First-principles data

| Formula | Space group | System | Functional | Remark | Calculated band gap [eV] | lab value |
|---|---|---|---|---|---|---|
| tetragonal AgI | - | sheet, 2-layer-thick film | HSE06 | - | 2.70 | bulk AgI (wurtzite, P63mc): band gap 2.8 eV (300 K) |
| TiSiC<sub>2</sub> | P-4m2 | +2% (110) biaxial strain, out-of-plane dimension fixed | rSCAN | - | 0.75 | - |
| VNb<sub>2</sub>Ta<sub>3</sub>N<sub>6</sub> | P3 | - | RPBE | - | 0.00 | - |
| Mo<sub>2</sub>Rb<sub>3</sub>I<sub>9</sub> | R3m | - | r2SCAN | - | 2.06 | - |
| CuAu-ordered AlGaN<sub>2</sub> | P-4m2 | - | revPBE | - | 2.86 | - |
| CuNi<sub>4</sub>LaSb<sub>3</sub> | Cmcm | - | r2SCAN | - | 0.00 | - |
| Ni<sub>2</sub>MgO<sub>4</sub> | Imma | - | r2SCAN+U | - | 1.19 | - |
| ZnLi<sub>4</sub>As<sub>2</sub> | R3m | - | HSE06 | - | 1.27 | - |
| c-BAs | - | - | HSE06 | - | 1.91 | band gap 1.8 eV (approximate value) |
| c-BN | - | - | GW (G0W0 from PBE) | - | 6.14 | band gap 6.4 eV (cubic) |
| TlBa<sub>2</sub>N | Cmcm | - | r2SCAN+rVV10 | - | 0.00 | - |
| Rb2HgZnP2 | P-6m2 | - | HSE06 | - | 0.31 | - |
| Y<sub>2</sub>CaS<sub>2</sub>F<sub>4</sub> | I4/mmm | - | r2SCAN | - | 2.18 | - |
| SnIn | R-3m | - | revTPSS | - | 0.00 | SnIn (phase not stated): band gap 0 eV (a metal, no gap) |
| rock-salt SnS | Fm-3m | - | HSEsol | - | 0.00 | SnS (orthorhombic, Pnma): band gap 1.1 eV (approximate) |
| Ruddlesden-Popper Al<sub>2</sub>Sm<sub>2</sub>SrO<sub>7</sub> | - | - | HSE06 | 4f levels left out | 5.09 | - |
| Ga2AlN3 | P3m1 | +2% biaxial strain in the (0001) plane, other dimensions held | PBEsol+D3(BJ) | - | 2.13 | Ga2AlN3 (alloy, P63mc): band gap 4.09 eV (film, photoluminescence peak) |
| NaCs<sub>5</sub>Se<sub>3</sub> | Amm2 | - | HSE06 | - | 2.80 | - |
| MgLaBN | P4/nmm | - | HSE06 | - | 0.00 | - |
| cooperite (PtS) | - | -0.75% uniaxial strain parallel to [001] | HSE06 | - | 1.70 | unstrained PtS (P42/mmc): optical gap 0.8 eV (300 K, direct) |
| SnPtZr | F-43m | - | DD-r2SCANH with spin-orbit coupling | - | 1.24 | - |
| CoSbS | R3m | - | r2SCAN | - | 0.00 | CoSbS (phase not stated): band gap 0.69 eV (from high-temperature resistivity, resistivity Arrhenius fit) |
| PdPtSi | I-4m2 | - | PBE | - | 0.00 | - |
| GaCuGeTe<sub>4</sub> | I-4 | - | HSE06 | - | 0.80 | - |